First-principles data

With r²SCAN+D3(BJ)-ATM, we obtain for Cs2HOCl in P21/m (remark: without LO-TO splitting) a highest zone-center phonon frequency of 3769 cm⁻¹.

With PBEsol, we obtain for InAl3As2Sb2 in R3m (remark: without LO-TO splitting) a highest zone-center phonon frequency of 355 cm⁻¹.

Calculations on CoAs2O6 in P-31m with r²SCAN+U (remark: without LO-TO splitting) yield a highest zone-center phonon frequency of 742 cm⁻¹.

When InYO3 (P63cm) at ambient pressure is measured, the highest zone-centre phonon is 611 cm⁻¹ (powder, 295 K, Raman). With PBEsol, we obtain for orthorhombic perovskite InYO3 (at 3 GPa) (remark: without LO-TO splitting) a highest zone-center phonon frequency of 626 cm⁻¹.

Calculations on AgZn5 in No. 123 with r²SCAN (remark: without LO-TO splitting) yield a highest zone-center phonon frequency of 179 cm⁻¹.

Calculations on cubic perovskite PbRbCl3 with r²SCAN+rVV10 (remark: has imaginary modes; without LO-TO splitting) yield a highest zone-center phonon frequency of 148 cm⁻¹.

Calculations on CuNiSi4 in R-3m with PBEsol (remark: without LO-TO splitting) yield a highest zone-center phonon frequency of 352 cm⁻¹.

With r²SCAN, we obtain for RbCO3 in R-3c (-3.6% biaxial strain in the (11-20) plane, other dimensions held) (remark: doubtful: the result may have an error that comes from the set-up or the analysis; without LO-TO splitting) a highest zone-center phonon frequency of 1452 cm⁻¹.

With HSEsol, we obtain for AuYSi in No. 186 (remark: without LO-TO splitting) a highest zone-center phonon frequency of 315 cm⁻¹.

Calculations on AlAgSiSe4 in No. 82 with PET-OMat-S (machine-learned potential) (remark: without LO-TO splitting) yield a highest zone-center phonon frequency of 396 cm⁻¹.

With MACE-MPA-0 (machine-learned potential), we obtain for Al2Ga2N3As in No. 8 (remark: without LO-TO splitting) a highest zone-center phonon frequency of 610 cm⁻¹.

Calculations on Cu2Lu2STe3 in C2 with MACE-MPA-0 (machine-learned potential) (remark: without LO-TO splitting) yield a highest zone-center phonon frequency of 324 cm⁻¹.

With PET-OMat-S (machine-learned potential), we obtain for In4GaAs3P2 in No. 160 (at 2 GPa) (remark: without LO-TO splitting) a highest zone-center phonon frequency of 322 cm⁻¹.

With CHGNet 0.3.0 (machine-learned potential), we obtain for ZnNi3C in No. 221 (biaxial ε_∥ = +0.8%, (001) plane) (remark: without LO-TO splitting) a highest zone-center phonon frequency of 425 cm⁻¹.

Calculations on AuNi4 in No. 166 with EAM (force field) (remark: without LO-TO splitting) yield a highest zone-center phonon frequency of 288 cm⁻¹.

Calculations on CsCl-type InPd with PET-MAD-S 1.6 (machine-learned potential) (remark: without LO-TO splitting) yield a highest zone-center phonon frequency of 133 cm⁻¹.

With SevenNet-0 (machine-learned potential), we obtain for CaB2S4 in No. 66 (remark: without LO-TO splitting) a highest zone-center phonon frequency of 649 cm⁻¹.

Calculations on W2Ni2Si3Ge in No. 99 with MACE-MPA-0 (machine-learned potential) (remark: without LO-TO splitting) yield a highest zone-center phonon frequency of 296 cm⁻¹.

With HSE06, we obtain for ZnCu2Cl4 in No. 111 (remark: without LO-TO splitting) a highest zone-center phonon frequency of 277 cm⁻¹.

Calculations on WV3S8 in P-6m2 (on the lattice of WMo3S8) with rVV10 (remark: without LO-TO splitting) yield a highest zone-center phonon frequency of 409 cm⁻¹.

With PBEsol, we obtain for ZrTi3C2S2 in P3m1 (remark: without LO-TO splitting) a highest zone-center phonon frequency of 617 cm⁻¹.

With SevenNet-l3i5 (machine-learned potential), we obtain for Bi2CoO6 in No. 162 (remark: without LO-TO splitting) a highest zone-center phonon frequency of 490 cm⁻¹.

With PBEsol, we obtain for Ni8CrV in No. 83 (+2.4% (001) biaxial strain, out-of-plane dimension fixed) (remark: without LO-TO splitting) a highest zone-center phonon frequency of 254 cm⁻¹.

As measured, Na2C2O4 (P21/c) has a highest zone-centre phonon of 1643 cm⁻¹ (Raman microprobe). With r²SCAN, we obtain for Na2C2O4 in No. 14 (remark: without LO-TO splitting) a highest zone-center phonon frequency of 1657 cm⁻¹.

With r²SCAN, we obtain for CrAlBiO6 in No. 102 (remark: without LO-TO splitting) a highest zone-center phonon frequency of 752 cm⁻¹.

Calculations on V3C4 in No. 71 (lattice fixed to that of V3B4) with r²SCAN (remark: without LO-TO splitting) yield a highest zone-center phonon frequency of 1132 cm⁻¹.

Calculations on InGa3Te2Se2 in Cm with PET-OMat-S+D3(BJ) (machine-learned potential) (remark: without LO-TO splitting) yield a highest zone-center phonon frequency of 270 cm⁻¹.

With SevenNet-0 (machine-learned potential), we obtain for Rh10CrV in No. 44 (remark: without LO-TO splitting) a highest zone-center phonon frequency of 222 cm⁻¹.

With PET-OMAD-S (machine-learned potential), we obtain for Al2CS in No. 115 (remark: without LO-TO splitting) a highest zone-center phonon frequency of 714 cm⁻¹.

In the lab, CuCNS (3-layer polytype, R3m) shows a highest zone-centre phonon of 2173 cm⁻¹ (powder, Raman). Calculations on CuCNS in P63mc with PBEsol (remark: without LO-TO splitting) yield a highest zone-center phonon frequency of 2200 cm⁻¹.

With PBEsol, we obtain for Fe2Pt3 in I4/mmm (on the lattice of Fe2Ni3) (remark: without LO-TO splitting) a highest zone-center phonon frequency of 406 cm⁻¹.

With r²SCAN, we obtain for AlZr5Sb3 in No. 193 (remark: without LO-TO splitting) a highest zone-center phonon frequency of 351 cm⁻¹.